r2SCAN+rVV10 predicts that indium(III) selenide (P-3m1) has a bulk elastic modulus of 35 GPa. Experiment gives In2Se3 (beta' (monoclinic, layered), C2/m) a bulk modulus of 41.7 GPa (powder, synchrotron XRD in diamond anvil cell).

r2SCAN gives Fe3 Ir1 Pt4 (Pmma) a N(E<sub>F</sub>) of 0.56 per eV per atom.